Computed values

Crystal; Symmetry; System; Method; Remark; Average volume per atom [Å³/atom]; expt.
BaCuF₄; P4/mbm; -; WC; -; 16.2; BaCuF4 (Cmc21): volume 14.46 Å³/atom (diffraction)
Cu₂Na₂Se₄Zr; C2/m; -; r²SCAN; -; 20.9; -
BaI₆K₂Sn; R3; -; GGA-PBEsol; -; 47.2; -
BiSbTe₃; P2/m; -; optB88-vdW; -; 35.6; -
Mn2CoMg; F-43m; -; LDA; "not the ground state; doubtful"; 11.5; -
NpRb₃S₆U₂; C2/m; -; r2SCAN+rVV10; -; 28.4; -
Ba₆InSr₃; P2₁/m; -; r²SCAN; -; 58.8; -
MoS₂Se₄Sn₂; P3m1; under 1.5 GPa; rev-vdW-DF2; -; 22.2; -
MoRu₇; P-6m2; -; r²SCAN; -; 13.7; -
AgBr₆Np; C2/m; -; r2SCAN+rVV10; -; 31.4; -
Br₆CoCsY; C2; -; r2SCAN+U+rVV10; -; 37.6; -
CuO₆RhTe; P-31c; -; r²SCAN; -; 10.9; -